rock-salt TaC, +1.6% [110] uniaxial strain / GGA-PBEsol / V/N: 11.0 Å3/atom; vs experiment: unstrained TaC (Fm-3m): volume = 11.04 Å³/atom (diffraction)
NpSnBr6 (space group C2/m) / r2SCAN+rVV10 / net magnetization: 0.00 μ_B/atom
UGdSr2O6 (space group Fm-3m) / r2SCAN+U / convex hull distance ΔE_hull: 138 meV atom⁻¹ / density: 6.68 g/cc
PuNaCs2Cl6 (space group Fm-3m) / r2SCAN+U / electric field gradient Vzz at Cs: 0.033 ×10²¹ V/m² / (Vxx − Vyy)/Vzz at the Cs site: 0.00 / absolute value of eQV_zz/h at the cesium nucleus: 0.0028 MHz / highest nuclear quadrupole resonance frequency of cesium: 0.0006 MHz / electric field gradient Vzz at Na: -0.077 ×10²¹ V/m² / (Vxx − Vyy)/Vzz at the Na site: 0.00